DFT results

* Ag$_{3}$MoI$_{2}$Br$_{6}$ in C2/m: HSE06 hybrid DFT largest sphere-integrated Mo moment magnitude 2.01 Bohr magnetons, largest sphere-integrated I moment magnitude 0.23 Bohr magnetons, largest sphere-integrated Ag moment magnitude 0.18 Bohr magnetons
* NaCu$_{3}$Te$_{2}$ in R-3m, positive charge carriers (holes): r2SCAN+SOC (remark: The undoped crystal's own electrons and holes change the coefficient by 10 μV/K or more up to 10¹⁸ per cm³ at 600 K and up to 10¹⁹ at 900 K, and the second set's often at heavier doping and lower temperature too. Those values, of which some even have their sign reversed, hang on the gap, and on giving electrons and holes the same relaxation time. r2SCAN usually makes a gap too narrow. HSE06 gives these bands a gap of 0.79 eV) (S²σ/τ)_max at room temperature subject to abs(S) ≥ 100 μV/K 3.5 ×10¹⁰ W/(m K² s)
* CuPtO$_{4}$ in P2$_{1}$/c: r2SCAN+U D(E$_{F}$) 0.19 per eV per atom
* super-Cmcm InSb(0 0 1) slab, Sb termination above In: r2SCAN+rVV10 work function 4.64 eV; vs experiment: InSb (F-43m): work function 4.62 eV
* MgMn$_{2}$(PO$_{4}$)$_{2}$ in P-1: r2SCAN+U convex hull distance ΔE$_{hull}$ 33 meV/atom, crystallographic density D$_{x}$ 3.43 g/cm3
* FeAsTe in P2$_{1}$/c: r2SCAN+rVV10 crystallographic density D$_{x}$ 8.07 g/cm3, formation energy ΔE$_{cp}$ relative to the most competing phases -18 meV/atom, cohesive energy (E$_{coh}$) 3.65 eV per atom; vs experiment: density 7.98 g/cm³ (arsenopyrite type, 298 K, X-ray density)
* Mg$_{3}$Pd$_{7}$Si$_{4}$ in C2/m: r2SCAN meta-GGA L* 81, CIELAB a* 0.00, CIELAB b* 7, CIE 1976 a,b chroma 7
* Sc$_{6}$Ir$_{2}$O in P2$_{1}$/c: r2SCAN meta-GGA second-order elastic constant C$_{46}$ 0.9 GPa
* Au2Ag2In in C2/m: r2SCAN+SOC volume 18.0 Å^3/atom
* Mg$_{2}$SnS$_{4}$ in Pnma, Sn-site Cr (CrSn): HSE06 hybrid DFT (2+/+) level relative to the valence band maximum 0.06 eV, (2+/+) level's depth below the conduction band minimum 3.18 eV, (+/0) level relative to the valence band maximum 0.25 eV, donor ionization energy (+/0) 2.99 eV, acceptor ionization energy (0/-) 1.61 eV, (0/-) level's depth below the conduction band minimum 1.63 eV
* Cd$_{2}$SeTe in P3m1: DFT-LDA (remark: without LO-TO splitting) highest Γ-point phonon frequency 183 cm^-1
* ScBeB$_{4}$ in Pbam: r2SCAN meta-GGA scandium 3d density of states at the Fermi energy per eV per scandium atom 0.24, boron 2p density of states at the Fermi energy per eV per boron atom 0.072
* Sr$_{3}$WO$_{6}$ in P2$_{1}$/c: r2SCAN meta-GGA phononic thermal conductivity κ$_{ph}$ parallel to the crystallographic a axis at room temperature from the BTE at the r2SCAN level 1.64 W/(m·K), κ$_{L}$ along b at room temperature (r2SCAN, phonon BTE) 1.61 W/(m·K), c-axis κ$_{lat}$ at room temperature from first-principles Boltzmann transport (r²SCAN) 1.68 W/(m·K), phonon mean-free-path at a normalised accumulated thermal conductivity of 0.5 at room temperature (Peierls–Boltzmann equation, r²SCAN) 12.7 nm, isotopically pure average lattice thermal conductivity at room temperature (r2SCAN, BTE) 1.69 W/(m·K), four-phonon contribution to the total scattering rate of heat-carrying phonons at room temperature (BTE, r2SCAN) 17.5 %
* DyRh3B in Pm-3m: r2SCAN meta-GGA L* 79, CIELAB a* 3, CIELAB b* -7, CIE 1976 a,b chroma 8
* AlGeP in P3m1, Ge vacancy, site 1c at 2/3 1/3 0.65: r2SCAN with HSE06 band edges (remark: further charges may be stable) PL FWHM (300 K, hole capture, initial charge -1) 0.25 eV
* zinc-blende SiGe in F-43m, As on Si's site next to P on Ge's site, an ordered alloy: HSE06 hybrid DFT (remark: As_Si–P_Ge(+2) can rearrange into a lower defect; As_Si–P_Ge can rearrange into a lower defect) complex binding energy for E$_{F}$ at the VBM (> 0 is attractive) -0.72 eV
* CrNi$_{5}$ in Cmmm: N12 total magnetic moment per atom 0.27 μ_B/atom
* half-Heusler TaFeSb, biaxial ε$_{∥}$ = +2.4%, (111) plane: DFT (PBEsol) lowest zone-centre optic mode frequency (negative when imaginary) 171.9 cm^-1, mean κ$_{lat}$ (T = 300 K) 23.41 W/(m·K), lattice thermal conductivity perpendicular to the c axis at room temperature 23.25 W/(m·K), c-axis phonon thermal conductivity κ$_{ph}$ at room temperature 23.73 W/(m·K), direction-averaged lattice contribution to the thermal conductivity at room temperature with every element isotopically pure 23.59 W/(m·K); vs experiment: unstrained TaFeSb (F-43m): thermal conductivity 8.8 W/(m K) (polycrystal, 295 K, laser flash)
* Y$_{6}$N$_{5}$F in C2/m: HSE06 hybrid DFT calculated bandgap energy 0.00 eV
* Sr$_{3}$InO in Pm-3m, biaxially strained by +2% in the (001) plane, cell otherwise fixed: HSE06 hybrid DFT mean density of states in a window of roughly ±0.2 eV centred on E$_{F}$ 0.672 states/eV per atom, strain energy 5.581 meV/atom, avg. in-plane stress (+ = tension) 1.526 GPa
* Nb$_{2}$CSe$_{2}$ in R-3m: r2SCAN+rVV10 B$_{0}$ 68 GPa
* Ni6Al2B in Fm-3m: r2SCAN meta-GGA shear modulus 65.8 GPa, Young's modulus 178 GPa, lateral contraction ratio ν 0.35, crystallographic density D$_{x}$ 7.24 g/cm3, bulk modulus B 205 GPa, universal elastic anisotropy (A$_{U}$) 0.00
* Ti$_{6}$Co$_{2}$N in P2$_{1}$/c: r2SCAN meta-GGA L* 78, CIELAB a* 0.00, CIELAB b* -1, CIE 1976 a,b chroma 2
* Ba$_{4}$Pd$_{2}$Pt in I-42d: r2SCAN meta-GGA reflectivity for light of wavelength 450 nm 42 %, reflectivity for light of wavelength 550 nm 31 %, reflectivity for light of wavelength 633 nm 42 %, reflectivity for light of wavelength 650 nm 45 %